{"compound": "Li3NbO4(100)/Ba2SnO4(001) stack", "method": "r2SCAN+rVV10 with HSE06 band edges", "valence band offset of Li3NbO4 with respect to Ba2SnO4 [eV]": -0.939, "conduction band offset of Li3NbO4 with respect to Ba2SnO4 [eV]": 0.123}
{"compound": "CdBa2As2", "space_group": "Cmc2_1", "method": "r2SCAN", "K_0 [GPa]": 38}
{"compound": "GaLaPoO6", "space_group": "P-31c", "method": "r2SCAN", "V_zz(La) [×10²¹ V/m²]": -8.99, "lanthanum electric field gradient (EFG) asymmetry parameter": 0.00, "modulus of the lanthanum nuclear quadrupole coupling e²Qq/h [MHz]": 44.8, "highest NQR transition frequency for La [MHz]": 9.60, "V_zz(Ga) [×10²¹ V/m²]": 0.90, "gallium electric field gradient (EFG) asymmetry parameter": 0.00}
{"compound": "ZnMg3O4", "space_group": "R-3m", "method": "r2SCAN", "electron band mass [m_0]": 0.38}
{"compound": "Ca2In2S5", "space_group": "P-3m1", "method": "HSE06+SOC", "undoped electrical conductivity over relaxation time along the a axis at 900 K [×10¹⁸ per Ω m s]": 0.00027, "undoped conductivity σ along lattice vector c divided by scattering time τ at 900 K [×10¹⁸ per Ω m s]": 5.9e-05}
{"compound": "PdCuAl2", "space_group": "P4/mmm", "method": "PET-OMAD-S (machine-learned potential)", "C44 [GPa]": 82.28, "Poisson's ratio ν_H in the Hill approximation": 0.371, "polycrystalline longitudinal sound velocity [km/s]": 5.218, "S-wave velocity of the polycrystalline material [km/s]": 2.360, "Debye temperature from elastic constants [K]": 332.5}
{"compound": "InAgCu2", "space_group": "Fm-3m", "method": "r2SCAN", "cell volume per atom [Å³/atom]": 15.3}
{"compound": "BiKS2 (10-10)", "space_group": "P-3m1", "system": "10.5 Å thick film", "method": "PBEsol", "computed VBM–CBM gap [eV]": 1.51, "measured": "bulk BiKS2 (R-3m): band gap 1.55 eV (powder, diffuse reflectance)"}
{"compound": "BiInO3", "space_group": "Pna21", "system": "(100) surface, 11.9 Å film", "method": "HSE06", "surface energy [J m⁻²]": 0.79}
{"compound": "C8H6CdClN3O3S", "space_group": "P2_1", "method": "r2SCAN+rVV10", "dE_g/dP [meV/GPa]": -48.3, "computed dE_g/d ln V [eV]": 1.18, "computed volume deformation potential of the minimum direct band gap [eV]": 1.00, "bulk modulus [GPa]": 24.4}
{"compound": "Bi2GeO5", "space_group": "Cmc2_1", "method": "an optimally tuned hybrid with spin-orbit coupling", "computed VBM–CBM gap [eV]": 4.01, "measured": "Bi2GeO5 (orthorhombic, Cmc21): optical gap 3.35 eV (powder, nanostructure, from absorption edge near 370 nm, nanosheet microflowers, UV-vis diffuse reflectance)"}
{"compound": "CuGdO3", "space_group": "Pnma", "system": "T = 300 K", "method": "r2SCAN", "ω at 50% κ_ph accumulation [cm⁻¹]": 62, "ω at 90% κ_ph accumulation [cm⁻¹]": 182}
{"compound": "SnRhS", "space_group": "P2_1/c", "method": "r2SCAN", "shear modulus G [GPa]": 73.4, "Young's modulus of elasticity [GPa]": 184, "Poisson's ratio ν": 0.26, "crystal density [g/cm^3]": 7.49, "bulk modulus [GPa]": 126, "Ranganathan–Ostoja-Starzewski anisotropy index": 0.37}
{"compound": "TaW", "space_group": "Pm-3m", "system": "spin-orbit: if heavy", "method": "the bands' velocities (r2SCAN, with PBEsol's spin-orbit correction)", "ħω_p (r2SCAN, incl. any SOC correction) [eV]": 7.86}
{"compound": "In4PdCe (010)", "space_group": "Cmcm", "system": "a half-occupied layer of In termination above In", "method": "r2SCAN", "workfunction [eV]": 4.10}
{"compound": "VSi2 (013)", "space_group": "F222", "method": "r2SCAN", "surface energy [J m⁻²]": 2.26}